Computed values

LaPb2TaO6 (Pmm2) by SevenNet-l3i5 (machine-learned potential) -> lowest zone-center optical phonon frequency (negative if imaginary) -128.2 cm⁻¹
Ni2Na2Rb3F12 (R3m, no. 160) by r²SCAN+U -> E_f -2.49 eV/atom
FeSr2H6 (Fm-3m, no. 225) by r2SCAN meta-GGA -> density 3.88 g/cm3, signed distance to the hull of all other phases (positive above) -140 meV atom⁻¹, cohesive energy 3.05 eV/atom
NiCdF4 (P2/c, no. 13) by r²SCAN+U -> max. atomic moment 1.75 μB, net magnetization 0.00 T, energy gain of the FM state over the most stable alternative spin configuration -4 meV per magnetic atom
Cs2SeBr6 (Fm-3m), (111) surface, 6.2 Å film by HSE06@PBE -> calculated bandgap energy 3.00 eV
ordered Sn0.75Si0.25O2 (Immm, no. 71) by DFT (PBE) -> cell volume per atom 11.4 Å³ per atom
Co3Nb3Sb4 (I-43d, no. 220) by r²SCAN+rVV10 -> E_f -0.13 eV/atom
chromic fluoride (Pm-3m, no. 221) by DFT (PBE) -> E_f -2.63 eV/atom [experiment: CrF3 (hexagonal, R-3c): formation enthalpy -1159 kJ/mol (298 K)]
Sc3ErO6 (Ibca, no. 73) by r2SCAN meta-GGA -> E_f -3.87 eV/atom
copper diphosphide (P2_1/c, no. 14), under uniaxial strain of +2.4% in the [010] direction, other dimensions fixed by HSE06+D3(BJ) -> calculated smallest direct gap 1.511 eV
CoNiCuGa3 (P2/m) by r2SCAN meta-GGA -> density 7.63 g/cm3, signed distance to the hull of all other phases (positive above) 42 meV atom⁻¹, cohesive energy 3.86 eV/atom, D(E_F) 0.45 per eV per atom
CuLa2CsTeSe3 (Cmcm, no. 63), element: Cu by PBEsol, harmonic -> minimum PBEsol ω_opt at Γ (< 0 if imaginary) 35 cm⁻¹, highest Γ-point phonon frequency without LO-TO splitting (PBEsol) 206 cm⁻¹, min ω_ph(q) over cell-doubling q (PBEsol, < 0 if imaginary) 20 cm⁻¹, most negative imaginary-mode wavenumber calculated with the PBEsol functional (0 if none) 0 cm⁻¹, highest phonon frequency calculated with PBEsol 216 cm⁻¹, ⟨ω_ph⟩ from PBEsol 108 cm⁻¹
Ga3Pt2IrTh3 (P-62m, no. 189) by r2SCAN meta-GGA -> density 13.03 g/cm3, signed distance to the hull of all other phases (positive above) -6 meV atom⁻¹, cohesive energy 6.07 eV/atom, D(E_F) 0.59 per eV per atom
Fe4F13 (C2/m, no. 12) by r²SCAN+U -> energy gain of the FM state over the most stable alternative spin configuration -101.9 meV per magnetic atom
Bi2RbBr7 (P-1, no. 2) by r²SCAN+rVV10 -> E_f -1.07 eV/atom
ordered Ga0.5Al0.5N (R3m, no. 160), at 1.5 gigapascals by DFT (PBEsol) -> CBM effective mass 0.23 m_e
Ni2TeO6 (P312, no. 149) by r²SCAN+U (remark: the magnetic order is undecided) -> magnetic moment per atom 0.22 μB/atom
FeNb4Ge (P4/mcc, no. 124) by r2SCAN meta-GGA -> max. atomic moment 1.79 μB, net magnetization 0.00 T, Fermi-level spin polarization magnitude 0.0 %, energy gain of the FM state over the most stable alternative spin configuration -11 meV per magnetic atom
PdIrSc2 (Fm-3m, no. 225) by phonons alone in r²SCAN, at 300 K -> electronic mean free path ℓ at T = 300 K calculated with r²SCAN 16.9 nm
columbium, -0.75% equibiaxial strain in (001) by PET-OMAD-S (machine-learned potential) -> strain-induced change in total energy 1.001 meV atom⁻¹, mean in-plane stress σ_∥ (positive = tensile) -1.245 GPa
dialuminum trisulfide (R-3c, no. 167) by DFT (PBEsol) -> elastic stiffness constant C13 58.07 GPa, elastic stiffness constant C33 185.5 GPa, elastic stiffness constant C44 51.86 GPa, ν_H 0.269, longitudinal acoustic velocity (polycrystalline average) 7.800 km s⁻¹, v_t (polycrystal) 4.386 km s⁻¹
hexagonal close-packed yttrium by BLYP -> product of resistivity and electron mean free path in the ab plane 13.50 10⁻¹⁶ Ω m², ρλ along the c-axis 5.969 10⁻¹⁶ Ω m²
K2TeF6 (P-3, no. 147) by r2SCAN meta-GGA -> magnetic moment per atom 0.00 μB/atom
Co2Si (Fm-3m), spins alternating (111) planes by r2SCAN meta-GGA -> largest on-site spin moment 0.490 μB
C15 V2Hf (Fd-3m, no. 227) by r2SCAN meta-GGA -> Fermi-level spin polarization magnitude 0.0 %
gallium monoarsenide, -1.5% equibiaxial strain in (001) by Tersoff (force field) -> cell volume per atom 22.2 Å³ per atom [experiment: unstrained GaAs (F-43m): volume 22.59 Å³/atom (diffraction)]
GaB2N2P (I-4m2), on the lattice of AlB2N2P by AM05 -> CBM effective mass 0.40 m_e
zinc-blende beryllium selenide (F-43m, no. 216) by GFN1-xTB (tight binding) -> cell volume per atom 17.0 Å³ per atom
IrSiS (P2_1/c, no. 14) by r2SCAN meta-GGA -> density 8.88 g/cm3, cohesive energy 5.56 eV/atom
vacancy-ordered double perovskite cesium hexaiodotellurate(IV), at 0.5 gigapascals by r2SCAN meta-GGA -> lowest zone-center optical phonon frequency (negative if imaginary) 15.50 cm⁻¹
LuTiNbO6 (P3) by HSE06 hybrid DFT -> magnetic moment per atom 0.00 μB/atom
ordered In0.25Ga0.75P (P-4m2, no. 115) by PET-OMat-S (machine-learned potential) -> cell volume per atom 22.2 Å³ per atom